{"formula": "NiGa2O4", "sg": "Imma", "measured": "NiGa2O4 (alloy, Fd-3m): band gap 3.8 eV (film, spectroscopic ellipsometry)", "xc": "r2SCAN+U", "calculated band gap [eV]": 2.69}
{"formula": "AgIn", "sg": "P4/nmm", "xc": "WC", "calculated band gap [eV]": 0.00}
{"formula": "Cs2AgNbS4", "sg": "Fddd, no. 70", "case": "(010) facet, 14.1 Å film", "xc": "PBEsol", "calculated band gap [eV]": 1.75}
{"formula": "Fr4Tl5As", "sg": "I4, no. 79", "xc": "r2SCAN", "calculated band gap [eV]": 0.48}